At the rVV10 level, monoclinic CdISb (P21/m, monoclinic) shows an a of 5.022 angstrom, a b-axis lattice constant of 4.394 angstrom, a lattice parameter c of 10.98 angstrom, a calculated density of 5.080 g/cc, an average nearest-neighbor distance ⟨dNN⟩ of 2.856 angstrom and a conventional unit cell angle β of 103.0 degrees. At the GGA-PBEsol level, orthorhombic HIIn (Immm, orthorhombic) shows an a of 4.717 angstrom, a b-axis lattice constant of 4.821 angstrom, a lattice parameter c of 15.12 angstrom, a calculated density of 4.687 g/cc and an average nearest-neighbor distance ⟨dNN⟩ of 2.341 angstrom. According to r2SCAN meta-GGA, orthorhombic As4IrNiRu2Sr2 (C222, orthorhombic) ((010) biaxial strain, ε = -2.4%) has an a of 5.577 angstrom, a b-axis lattice constant of 12.42 angstrom, a lattice parameter c of 5.583 angstrom, a calculated density of 7.966 g/cc, an average nearest-neighbor distance ⟨dNN⟩ of 2.564 angstrom and a smallest first-neighbour distance of ruthenium of 2.402 angstrom. According to GGA-PBEsol, rhombohedral ferric sulfide (Fe2S3) (R-3, rhombohedral) has an a of 5.674 angstrom, a lattice parameter c of 14.75 angstrom, a calculated density of 5.036 g/cc and an average nearest-neighbor distance ⟨dNN⟩ of 2.186 angstrom. Experiment gives Fe2S3 (cubic) a density of 4.246 g/cm³. At the HSE06 hybrid DFT level, rhombohedral BeCd2Te4Zn (R3m, rhombohedral) ((0001) biaxial strain, ε = +2%) shows an a of 4.479 angstrom, a lattice parameter c of 43.11 angstrom, a calculated density of 5.385 g/cc, an average nearest-neighbor distance ⟨dNN⟩ of 2.640 angstrom, a smallest first-neighbour distance of beryllium of 2.417 angstrom and a largest Be–ligand distance in the first coordination shell of 2.672 angstrom. According to r2SCAN meta-GGA, monoclinic F4InSc (C2/c, monoclinic) has an a of 13.42 angstrom, a b-axis lattice constant of 5.235 angstrom, a lattice parameter c of 5.734 angstrom, a calculated density of 4.045 g/cc, an average nearest-neighbor distance ⟨dNN⟩ of 2.082 angstrom and a conventional unit cell angle β of 106.1 degrees. At the rev-vdW-DF2 level, cubic palladium (Pd) (Fm-3m, cubic) shows an a of 3.914 angstrom. Experimentally, it has a = 3.89 Å (fcc, 298 K). At the GGA-PBEsol level, hexagonal cuprous phosphide (Cu3P) (P63cm, hexagonal) shows an a of 6.854 angstrom and a lattice parameter c of 7.099 angstrom. In experiments on Cu3P (P63cm), a = 6.95, c = 7.12 Å (hexagonal). At the r2SCAN meta-GGA level, AcHgO6I (P312) (+1.5% biaxial strain in the (0001) plane) shows an a of 5.729 angstrom, a lattice parameter c of 5.029 angstrom, a calculated density of 7.558 g/cc, an average nearest-neighbor distance ⟨dNN⟩ of 2.020 angstrom, a smallest first-neighbour distance of mercury of 2.370 angstrom and a largest Hg–ligand distance in the first coordination shell of 2.370 angstrom. At the r2SCAN meta-GGA level, rhombohedral B2BaHfO6 (R-3c, rhombohedral) shows an a of 5.154 angstrom, a lattice parameter c of 33.95 angstrom, a calculated density of 5.528 g/cc and an average nearest-neighbor distance ⟨dNN⟩ of 1.583 angstrom. According to HSE06+D3, tetragonal Mg3O6Sn2Zn (P4mm, tetragonal) (6 GPa) has an a of 3.811 angstrom, a lattice parameter c of 11.21 angstrom, a calculated density of 4.811 g/cc, an average nearest-neighbor distance ⟨dNN⟩ of 2.002 angstrom, a smallest first-neighbour distance of oxygen of 1.912 angstrom and a largest O–ligand distance in the first coordination shell of 2.177 angstrom. At the r2SCAN meta-GGA level, tetragonal Ga2InSb3 (I-4m2, tetragonal) shows an a of 4.435 angstrom, a lattice parameter c of 18.86 angstrom, a calculated density of 5.548 g/cc, an average nearest-neighbor distance ⟨dNN⟩ of 2.696 angstrom, a smallest first-neighbour distance of gallium of 2.674 angstrom and a largest Ga–ligand distance in the first coordination shell of 2.679 angstrom. According to HSE06+D3, hexagonal HgP2 (P63/mmc, hexagonal) ((0001) biaxial strain, ε = +3%) has an a of 3.345 angstrom, a lattice parameter c of 14.74 angstrom, a calculated density of 6.105 g/cc, an average nearest-neighbor distance ⟨dNN⟩ of 2.627 angstrom, a smallest first-neighbour distance of mercury of 3.345 angstrom and a largest Hg–ligand distance in the first coordination shell of 3.644 angstrom. At the r2SCAN meta-GGA level, hexagonal BaIn6Pt4 (P-6m2, hexagonal) shows an a of 7.865 angstrom and a lattice parameter c of 4.419 angstrom. According to r2SCAN meta-GGA, LaY2RhPd2Al3 (Amm2) (+1.5% uniaxial strain along [001]) has an a of 4.000 angstrom, a b-axis lattice constant of 12.48 angstrom, a lattice parameter c of 7.356 angstrom, a calculated density of 6.449 g/cc, an average nearest-neighbor distance ⟨dNN⟩ of 2.754 angstrom and a smallest first-neighbour distance of lanthanum of 2.979 angstrom. According to r2SCAN meta-GGA, Sn substituting for Fe in Rb2LiFeF6 (Fm-3m) (1 in 4) has an a of 8.226 angstrom, an average distance from the dopant site to its 6 nearest neighbors of 1.979 angstrom and a relative change in volume per atom of 1.852 %. At the RPBE level, hexagonal BaSn5 (P6/mmm, hexagonal) shows an a of 5.498 angstrom and a lattice parameter c of 7.338 angstrom. As measured, it has a = 5.37, c = 7.097 Å (hexagonal, single crystal, 300 K, single-crystal X-ray diffraction). At the r2SCAN meta-GGA level, Ca at the Zr position (12-fold site) in tetragonal Te4Zr5 (I4/m, tetragonal) (site fraction 1/15) shows an a of 10.91 angstrom, a lattice parameter c of 3.908 angstrom, an average distance from the dopant site to its 12 nearest neighbors of 3.220 angstrom and a relative change in volume per atom of 1.603 %. According to GGA-PBEsol, Fe at the Cu position (site 1 of 3) in rhombohedral Ca3Cu4 (R-3, rhombohedral) (site fraction 1/16) has an a of 13.46 angstrom, a lattice parameter c of 5.368 angstrom, an average distance from the dopant site to its 8 nearest neighbors of 2.778 angstrom and a relative change in volume per atom of -0.602 %. According to GGA-PBEsol, a slab model of the (110) surface of AlCr4 (~9 Å slab cut parallel to the {310} planes of the cubic parent structure) has an a of 2.857 angstrom, a b-axis lattice constant of 9.034 angstrom, an average nearest-neighbor distance ⟨dNN⟩ of 2.316 angstrom and an out-of-plane distance between the outermost atoms of 8.036 angstrom. At the optB88-vdW level, hexagonal Ni5Pr (P6/mmm, hexagonal) shows an a of 4.978 angstrom and a lattice parameter c of 3.962 angstrom. As measured, Ni5Pr (P6/mmm) has a = 4.957, c = 3.976 Å (CaCu5 type). According to r2SCAN meta-GGA, ζ′-Au5Sn has an a of 5.133 angstrom, a lattice parameter c of 14.53 angstrom, a calculated density of 16.58 g/cc, an average nearest-neighbor distance ⟨dNN⟩ of 2.933 angstrom, a smallest first-neighbour distance of tin of 2.964 angstrom and a largest Sn–ligand distance in the first coordination shell of 2.973 angstrom. Experimentally, it has a = 5.092, c = 14.333 Å (diffraction) and a density of 17.08 g/cm³ (ζ', hcp). At the r²SCAN+D3(BJ) level, orthorhombic C4H6I2N2Zn (Cmcm, orthorhombic) (4 GPa) shows an a of 8.050 angstrom, a b-axis lattice constant of 10.07 angstrom, a lattice parameter c of 9.995 angstrom, a calculated density of 3.290 g/cc, an average nearest-neighbor distance ⟨dNN⟩ of 1.348 angstrom and a smallest first-neighbour distance of iodine of 2.494 angstrom. In experiments on C4H6I2N2Zn (Cmcm), a = 8.705, b = 11.391, c = 10.512 Å (220 K, diffraction, on the paper's own axes). According to r2SCAN meta-GGA, orthorhombic Ba2Bi2Sn (Immm, orthorhombic) has an a of 4.888 angstrom, a b-axis lattice constant of 7.565 angstrom, a lattice parameter c of 10.38 angstrom, a calculated density of 7.018 g/cc and an average nearest-neighbor distance ⟨dNN⟩ of 3.389 angstrom. According to r²SCAN+rVV10, triclinic Br6PdS2 (P-1, triclinic) (8 GPa) has an a of 3.659 angstrom, a lattice parameter c of 8.214 angstrom, a calculated density of 5.355 g/cc, an average nearest-neighbor distance ⟨dNN⟩ of 2.255 angstrom, a smallest first-neighbour distance of sulfur of 2.172 angstrom and a largest S–ligand distance in the first coordination shell of 2.278 angstrom. At the r2SCAN meta-GGA level, rhombohedral nickel(II) titanate (NiTiO3) (R32, rhombohedral) ((0001) biaxial strain, ε = -3%) (remark: not the ground state) shows an a of 4.853 angstrom, a lattice parameter c of 28.42 angstrom, a calculated density of 5.314 g/cc, an average nearest-neighbor distance ⟨dNN⟩ of 1.935 angstrom, a smallest first-neighbour distance of oxygen of 1.917 angstrom and a largest O–ligand distance in the first coordination shell of 2.106 angstrom. Experiment gives unstrained NiTiO3 (hexagonal, R-3) a density of 5 g/cm³ (298 K). According to r2SCAN meta-GGA, tetragonal AuIn2Pd (P4/mmm, tetragonal) (10 GPa) has an a of 3.255 angstrom, a lattice parameter c of 6.545 angstrom, a calculated density of 12.76 g/cc and an average nearest-neighbor distance ⟨dNN⟩ of 2.803 angstrom. At the HSE06 hybrid DFT level, orthorhombic Ba2S3Zn (Pnma, orthorhombic) ((001) biaxial strain, ε = +1.6%) shows an a of 12.26 angstrom, a b-axis lattice constant of 4.287 angstrom, a lattice parameter c of 12.52 angstrom, a calculated density of 4.402 g/cc, an average nearest-neighbor distance ⟨dNN⟩ of 2.639 angstrom and a smallest first-neighbour distance of sulfur of 2.317 angstrom. When Ba2S3Zn (Pnma) is measured, a = 12.05, b = 4.21, c = 12.65 Å (diffraction, on the paper's own axes). When unstrained Ba2S3Zn (orthorhombic, Pnma) is measured, the density is 4.5 g/cm³ (experimental). At the r2SCAN meta-GGA level, monoclinic CGeSi3Sn5 (Cm, monoclinic) ((001) biaxial strain, ε = -3%) shows an a of 20.83 angstrom, a b-axis lattice constant of 4.000 angstrom, a lattice parameter c of 5.972 angstrom, a calculated density of 5.276 g/cc, an average nearest-neighbor distance ⟨dNN⟩ of 2.369 angstrom and a smallest first-neighbour distance of silicon of 2.357 angstrom. According to r2SCAN meta-GGA, S at the Si position (11-fold site) in triclinic Al2Fe3Si3 (P-1, triclinic) (site fraction 1/12) has an a of 4.572 angstrom, a b-axis lattice constant of 6.306 angstrom, a lattice parameter c of 7.427 angstrom, an average distance from the dopant site to its 11 nearest neighbors of 2.521 angstrom and a relative change in volume per atom of 0.697 %. At the revPBE+D3 level, fluorite-type AuIn2 shows an a of 6.552 angstrom. As measured, it has a = 6.51 Å (CaF2 type). At the r2SCAN meta-GGA level, YFe2BSi (I4mm) shows an a of 3.665 angstrom, a lattice parameter c of 9.957 angstrom, a calculated density of 5.947 g/cc, an average nearest-neighbor distance ⟨dNN⟩ of 2.338 angstrom and a minimum interatomic distance of 2.210 angstrom.